With r²SCAN, we obtain for GdPtZn2 in I4/mmm a bulk modulus of 116 GPa.

Calculations on TaNbAl2 in Fm-3m (on the lattice of TaNbMo2) with WC yield a mean density of states in a window of roughly ±0.2 eV centred on EF of 1.022 states/eV per atom and a mean Fermi velocity ⟨vF⟩ of 4.102 10⁵ m/s.

Calculations on zincblende BN (under biaxial strain of -1.5% in the (001) plane) with PBE+D3(BJ) yield a mean atomic volume of 5.7 Å^3/atom. When unstrained BN (F-43m) is measured, the volume is 5.91 Å³/atom (diffraction).

With r²SCAN, we obtain for BCCeNi in P4/nmm an E_form of -0.50 eV/atom.

With r²SCAN, we obtain for cubic SrF2 in Fm-3m a magnetic moment of 0.00 μ_B/atom.

With r²SCAN, we obtain for InKPt2S6 in C2/m a D_calc of 4.70 g/cc, a formation energy ΔEcp relative to the most competing phases of -1 meV/atom and a cohesive energy per atom of 3.97 eV/atom.

With r2SCAN+rVV10, we obtain for Nb2O5 in C2/m an elastic shear modulus of 49 GPa. Experiment gives Nb2O5 (P2/m) a shear modulus of 58.5 GPa (polycrystal, 295 K, sonic resonance).

Calculations on Cu2Se in P4_32_12 with r²SCAN yield a computed minimum direct band gap of 0.94 eV. When Cu2Se (fluorite, Fm-3m) is measured, the band gap is 1.2 eV (300 K, direct, uncertain).

Calculations on alpha-Mg (under biaxial strain of +0.5% in the (0001) plane) with PBEsol (remark: doubtful) yield a mean Fermi velocity ⟨vF⟩ of 9.205 10⁵ m/s.

Calculations on wurtzite BP (at p = 16 GPa) with GFN1-xTB (tight binding) yield a computed band-gap energy of 2.57 eV. When BP (F-43m) at ambient pressure is measured, the band gap is 2.1 eV (indirect).

Calculations on chalcopyrite AgInS2 in I-42d with r2SCAN+rVV10 yield a mean atomic volume of 24.2 Å^3/atom. Experimentally, AgInS2 (I-42d) has a volume of 24.16 Å³/atom (diffraction).

With r²SCAN, we obtain for H2LuMn4Si2 in P4_2/mnm a magnetic moment of 0.00 μ_B/atom.

Calculations on BiPo3Si in R-3 with HSE06 yield a computed band-gap energy of 0.19 eV.

Calculations on Ca4Mn2O9Ru in P1 with r2SCAN+U yield a maximum on-site magnetic moment of 3.95 Bohr magnetons, a spontaneous magnetization of 0.00 T and an energy of the lowest non-ferromagnetic order relative to the ferromagnetic state of -90 meV per magnetic atom.

Calculations on BeMgSi in P-6m2 with PBEsol yield a D_calc of 2.23 g/cc and a N(EF) of 0.24 per eV per atom.

With r²SCAN, we obtain for Au7Na11Pt2 in Cm (species: O2) an energy released on O2 uptake of 7.54 eV per molecule and an O2 mass uptake (step 1) of 1.2 %.

With PBE, we obtain for LiV2F6 in P42/mnm an elastic shear modulus of 37 GPa and a tensile modulus of 95 GPa.

Calculations on Co2ZrAl in Fm-3m with r²SCAN yield a D_calc of 6.98 g/cc, a formation energy ΔEcp relative to the most competing phases of -86 meV/atom, a cohesive energy per atom of 5.20 eV/atom and a N(EF) of 0.24 per eV per atom.

Calculations on NaCl-type OSr (at p = 6 GPa) with GLLB-SC yield a computed band-gap energy of 6.82 eV. In the lab, OSr (Fm-3m) at ambient pressure shows a band gap of 5.8 eV.

Calculations on TbNi2Sn2 in P21/m with PBE yield a D_calc of 8.70 g/cc, a formation energy ΔEcp relative to the most competing phases of 12 meV/atom and a N(EF) of 0.57 per eV per atom.

Calculations on ZrNb3 in P4/nmm with r²SCAN yield a magnetic moment of 0.00 μ_B/atom.

Calculations on Ag2BaS2 in P-3m1 with r2SCAN+rVV10, with polar phonons by Feynman's polaron yield a phonon-renormalised electron mass (Fröhlich polaron) of 0.241 m0 and a hole large-polaron effective mass of 0.935 m0.

With PET-OMAD-S (machine-learned potential), we obtain for AlCu3Ga2O6 in C2/m a mean atomic volume of 10.6 Å^3/atom.

Calculations on Ba2MoO6Zn in P-3m1 with HSE06 yield a magnetic moment of 0.00 μ_B/atom.

With r2SCAN+rVV10, we obtain for Bi2S3 in Pnma a D_calc of 6.72 g/cc, a formation energy ΔEcp relative to the most competing phases of 25 meV/atom and a cohesive energy per atom of 3.29 eV/atom. In the lab, Bi2S3 (bismuthinite, Pnma) shows a density of 6.78 g/cm³.

Calculations on AlN5Sc3Y in Cm with HSE06 yield a computed band-gap energy of 1.26 eV.

Calculations on NaRbS in P4/nmm with PBE yield a mean atomic volume of 28.6 Å^3/atom. Experiment gives it a volume of 27.78 Å³/atom (diffraction).

With vdW-DF-C09, we obtain for D022 TiAl3 in I4/mmm a mean density of states in a window of roughly ±0.2 eV centred on EF of 0.440 states/eV per atom and a mean Fermi velocity ⟨vF⟩ of 4.644 10⁵ m/s.

With PBE, we obtain for As2Ga2InSb in I-4m2 a mean atomic volume of 27.7 Å^3/atom.

With r2SCAN+U, we obtain for CrF5K in C2/c a maximum on-site magnetic moment of 1.61 Bohr magnetons, a spontaneous magnetization of 0.00 T and an energy of the lowest non-ferromagnetic order relative to the ferromagnetic state of -2.6 meV per magnetic atom.

Calculations on ilmenite-type CoO3Ti with r²SCAN yield a largest on-site spin moment of 2.538 Bohr magnetons. Experiment gives it an ordered moment of 3.08 μB (for Co, at 1.5 K, by neutron diffraction, on a powder).

Calculations on α-B (at p = 10 GPa) with PBE+D3 yield a mean atomic volume of 6.9 Å^3/atom. Measurements on B (R-3m) at ambient pressure find a volume of 7.32 Å³/atom (diffraction).